First-principles data

## K<sub>2</sub>NbSbO<sub>6</sub> (I4/mmm, tetragonal)
HSE06 results
remark: without LO-TO splitting
highest Γ-point phonon frequency: 878 cm⁻¹

## sphalerite (zinc(II) sulfide)
SevenNet-0 (machine-learned potential) results
remark: without LO-TO splitting
highest Γ-point phonon frequency: 233 cm⁻¹
observed: highest zone-centre phonon = 276.9 cm⁻¹ (inelastic neutron scattering at room temperature)

## TlCa<sub>2</sub>AsTe<sub>4</sub> (Cm, monoclinic)
r2SCAN+rVV10 results
remark: without LO-TO splitting
highest Γ-point phonon frequency: 204 cm⁻¹

## lithium metagermanate (Li<sub>2</sub>GeO<sub>3</sub>) (Cmc2<sub>1</sub>, orthorhombic)
r²SCAN results
remark: without LO-TO splitting
highest Γ-point phonon frequency: 810 cm⁻¹